Calculated properties

When MnAu<sub>3</sub>Zn<sub>2</sub> [P4/mmm] is calculated with DFT-r2SCAN, the average Bader charge of Mn is 1.01 e, the average Bader charge of Au is -0.74 e and the average Bader charge of Zn is 0.61 e.
When monoclinic BiKP4O12 [P21] is calculated with DFT-r2SCAN, the V<sub>zz</sub>(K) is -2.34 ×10²¹ V/m², the η of the EFG at K is 0.94, the K quadrupolar coupling magnitude is 3.41 MHz, the highest K NQR frequency is 1.94 MHz, the V<sub>zz</sub>(Bi) is 4.77 ×10²¹ V/m² and the η of the EFG at Bi is 0.61.
When Ca<sub>3</sub>YSc<sub>3</sub>Te<sub>8</sub> [R-3m] is calculated with r²SCAN+rVV10, the heat of formation is -1.6 eV/atom.
We ran PBEsol+DMFT on Cs<sub>2</sub>RhF<sub>5</sub> [P4/mmm] and found that its highest long-lived on-site d-electron moment in the paramagnetic (PM) phase is 0.038 μ_B and its maximum equal-time d-shell moment is 0.789 μ_B.
When the Td-WTe<sub>2</sub>–1L PbI<sub>2</sub> interface is calculated with r²SCAN+rVV10 with HSE06 band edges (remark: this method failed a lab check: a barrier's change between two contacts, against spectra), the p-type Schottky barrier height is 2.17 eV.
When a neutral V<sub>Ga</sub> center in ordered Ga<sub>0.75</sub>Al<sub>0.25</sub>P [P-43m] (Ga-rich conditions) is calculated with DFT-r2SCAN, the unrelaxed defect formation energy is 5.05 eV.
When HgCN<sub>2</sub> [P2<sub>1</sub>/c] is calculated with rVV10, the lowest optical-branch frequency at the BZ center (negative for an imaginary mode) is 31.64 cm-1.
When a neutral Al vacancy in BaAl2Sn2 [I4/mmm] (25-atom cell) is calculated with DFT-r2SCAN, the density of states within about 0.4 eV of the Fermi energy is 0.392 states/eV per atom.
We ran r²SCANh on VO<sub>2</sub>(B) [C2/m] and found that its atomic volume is 11 A^3/atom. When it is measured, the volume is 11.42 Å³/atom (diffraction).
We ran r²SCAN with spin–orbit coupling on FeCo4 [I4/m] and found that its anisotropy constant K is 0.27 MJ/m³, its E<sub>MCA</sub> is 0.019 meV per magnetic atom, its anisotropy field B<sub>a</sub> is 0.31 T, its dimensionless magnetic hardness (κ) is 0.27, its theoretical maximum energy product is 467 kJ/m³ and its spin magnetization μ₀M is 2.20 T. Experiment gives Fe0.2Co0.8 (alloy) a saturation moment per atom of 1.95 μB.
When PbSO [P2<sub>1</sub>2<sub>1</sub>2] is calculated with r²SCAN+rVV10 (remark: without LO-TO splitting), the highest optical phonon frequency at Γ is 520 cm-1.
When Zr<sub>4</sub>MnBi [Pnma] is calculated with DFT-r2SCAN, the number of electrons in occupied 4d states per Zr atom is 3.1, the barycentre of the filled part of the Zr 4d band referenced to the Fermi energy is -1.58 eV, the number of electrons in occupied 3d states per Mn atom is 5.7, the barycentre of the filled part of the Mn 3d band referenced to the Fermi energy is -2.39 eV, the number of electrons in occupied 6s states per Bi atom is 1.6 and the barycentre of the filled part of the Bi 6s band referenced to the Fermi energy is -11.70 eV.
We ran DFT-PBEsol on MgSc2SnN4 [I-42m] and found that its calculated bandgap energy is 2.0 eV.
We ran DD-RSH-CAM on a Sn<sub>As</sub> center in SbAsSe<sub>3</sub> [Pnma] (remark: further charges may be stable) and found that its (+/-) level relative to the valence band maximum is 0.74 eV and its (+/-) level's depth below the conduction band minimum is 0.09 eV.
We ran DFT-HSE06 on a V<sub>Zn</sub> center in BaZnAsF [P4/nmm] (remark: further charges may be stable) and found that its (0/2-) level relative to the valence band maximum is 0.16 eV and its (0/2-) level's depth below the conduction band minimum is 0.85 eV.
When SrSiO<sub>3</sub> [Pm-3m] (ε<sub>biax</sub> = -0.5% in the (001) plane) is calculated with DFT-HSE06, the ρ is 5.607 g/cm^3, the nearest-neighbor distance averaged over all atoms is 1.971 Å, the minimum distance from Si to its nearest neighbors is 1.817 Å, the distance from silicon to the furthest atom in its first coordination sphere is 1.835 Å and the strain along the (001) plane normal is 0.482 %. When unstrained SrSiO3 (hexagonal SrSiO3) is measured, the density is 3.65 g/cm³ (single crystal).